DFT results

DFT-r2SCAN run on LaIr2GeAs [P4/nmm, No. 129] finished: V/N = 18.8 Å³ per atom
DFT-r2SCAN run on intermetallic YHfRh [Imma, No. 74] finished: V/N = 21.2 Å³ per atom
DFT-r2SCAN run on manganese germanide Mn3Ge [Pm-3n, No. 223] (remark: doubtful) finished: V/N = 15.0 Å³ per atom
DFT-r2SCAN run on FeCo3Ir4 [I4/mmm] finished: V/N = 12.8 Å³ per atom
DFT (LDA) run on indium tin telluride InSnTe3 [P-31m, No. 162] finished: V/N = 32.5 Å³ per atom
DFT-r2SCAN run on ordered Mg1.5Zn3.5Au [R-3m, No. 166] finished: V/N = 16.4 Å³ per atom
DFT-r2SCAN run on intermetallic CrPtPdCu [F222, No. 22] finished: V/N = 13.9 Å³ per atom
DFT-HSE06 run on intermetallic VRh [P2/m, No. 10] finished: V/N = 13.2 Å³ per atom [observed: VRh (P4/mmm): volume = 13.58 Å³/atom (diffraction)]
DFT-PBEsol run on platinum germanide Pt7Ge [Fm-3m, No. 225], +1% uniaxial strain along [110] finished: V/N = 15.0 Å³ per atom
r2SCAN+U run on titanium vanadium molybdenum oxide TiVMoO6 [P4_2nm, No. 102] finished: V/N = 10.7 Å³ per atom
r2SCAN+rVV10 run on rubidium sodium tin chloride RbNa2Sn2Cl7 [Imm2, No. 44] finished: V/N = 28.1 Å³ per atom
DFT-r2SCAN run on TlScCr2O8 [P-3m1] finished: V/N = 16.7 Å³ per atom